Simulation summary

In3Ga2P2Sb3 [R3m], -0.5% uniaxial strain along [0001]; SevenNet-l3i5 (machine-learned potential); volume 29.6 Å³/atom
NbNiAl [Amm2]; DFT (r2SCAN); volume 14.1 Å³/atom
Ag2ZnSnS2Se2 [Fmm2]; DFT-PBEsol; volume 23.9 Å³/atom
Si3Sn [I4/mmm]; DFT-PBEsol; volume 17.6 Å³/atom
Al2BAs3 [P3m1], +1% uniaxial strain along [0001]; DFT-PBEsol; volume 19.9 Å³/atom
Na8CmO6 [P-1]; DFT (r2SCAN); volume 13.6 Å³/atom
Li3In2 [R-3m]; DFT (r2SCAN); volume 18.9 Å³/atom; vs measured: volume = 19.18 Å³/atom (diffraction)
Nb2PdBe3 [P63/mmc]; DFT (r2SCAN); volume 12.6 Å³/atom
MgPt2In [I4/mmm]; TPSS; volume 16.6 Å³/atom
HfZr7C4P [R3m]; hybrid DFT (HSE06); volume 17.0 Å³/atom
Cd2P3Cl [C2/c]; r2SCAN+rVV10; volume 22.1 Å³/atom; vs measured: Cd2P3Cl (Cc): volume = 22.13 Å³/atom (diffraction)
Al5P2As3 [I-4m2]; DFT-PBEsol; volume 21.9 Å³/atom
BaH4O2BrCl [Cm]; hybrid DFT (HSE06); volume 23.2 Å³/atom
AgPtAu6 [I4/mmm]; PET-OMat-S (machine-learned potential); volume 17.6 Å³/atom
Ge4STe3 [R3m]; DFT-PBEsol; volume 25.0 Å³/atom
Ta5W4Mo [P4/mmm]; DFT (r2SCAN); volume 16.8 Å³/atom